DFT results

With r2SCAN+U, we obtain for PbMo(BO3)2 [R-3, No. 148] a site moments (Mo) of 1.18 μB.

Calculations on wurtz-stannite Li2CdGeO4 with r²SCAN yield a distance to the next valence band of 0.00 eV.

With r2SCAN+rVV10 with HSE06 band edges, we obtain for oxygen replacing bromine in RbTi2Br9 [P2/c, No. 13] (defect at 2f (0.5, 0.46, 0.25), referenced to the host's decomposition phases) a formation energy with Fermi level at valence band top (charge +1) of 1.41 eV, a formation energy with Fermi level at valence band top (charge 0) of 1.80 eV and a formation energy with Fermi level at valence band top (charge -1) of 2.96 eV.

With r²SCAN, we obtain for CaAg5Al2 [Immm, No. 71] (remark: metallic, and in good metals electrons carry most of the heat) a bulk over shear modulus of 3.28, a longitudinal sound speed of 3.89 km/s, a transverse sound speed of 1.81 km/s, a mean sound speed of 2.04 km/s, a Debye temperature of 225 K and a minimum lattice thermal conductivity of 0.58 W/(m K).

With r²SCAN, we obtain for Ni3B (trinickel boride) [Cmcm, No. 63] a shear modulus of 70.7 GPa, a Young's modulus of 193 GPa, a Poisson ratio of 0.37, a density of 8.49 g/cm³, a hydrostatic bulk modulus of 241 GPa and a universal anisotropy index of 2.5. Experiment gives Ni3B (Pnma) a density of 8.17 g/cm³ (298 K).

Calculations on HgSnS [P3m1, No. 156] with r2SCAN+rVV10 yield a bulk over shear modulus of 3.70, a longitudinal sound speed of 2.03 km/s, a transverse sound speed of 0.91 km/s, a mean sound speed of 1.02 km/s, a Debye temperature of 99 K and a minimum lattice thermal conductivity of 0.23 W/(m K).

Calculations on BP (boron monophosphide) [P6_3/mmc, No. 194] (biaxially strained by +1.5% in the (0001) plane, cell otherwise fixed) with r2SCAN+rVV10 yield a theoretical smallest direct gap of 1.067 eV. Experiment gives BP (F-43m) a smallest direct gap of 4.25 eV (film, photo- and electroreflectance).

With r2SCAN+rVV10, we obtain for the (100) surface of Dy3BiO3 [C2/m] (remark: about 0.6 eV more on a face of like energy; 4f levels left out) a surface semilocal electron affinity of 2.36 eV and a surface semilocal ionisation energy of 2.80 eV.

Calculations on Ti2V2O7 [P1, No. 1] with r2SCAN+U yield a highest phonon frequency of 819 cm-1, a highest longitudinal phonon frequency at gamma of 809 cm-1, a mean phonon frequency of 386 cm-1, a Debye temperature of the mean phonon frequency of 740 K, a widest phonon gap of 0 cm-1 and a zero point energy of 71.8 meV/atom.

With r2SCAN+U, we obtain for ZnFeO2 [Pca2_1, No. 29] a net moment of 0.00 μB per atom.

With r2SCAN shifted to the HSE06 gap, we obtain for ZnPaF6 [Fm-3m, No. 225] a refractive index at long wavelengths of 1.43, an electronic permittivity of 2.04, a refractive index at 589 nm of 1.44, a Abbe number of 70, an onset of direct absorption at 1 per μm of 5.81 eV and a theoretical onset above band gap of 2.28 eV.

With r²SCAN, we obtain for TbCo2B2 [I4/mmm, No. 139] (remark: metallic, and in good metals electrons carry most of the heat) a bulk over shear modulus of 1.38, a longitudinal sound speed of 6.05 km/s, a transverse sound speed of 3.67 km/s, a mean sound speed of 4.06 km/s, a Debye temperature of 531 K and a minimum lattice thermal conductivity of 1.4 W/(m K).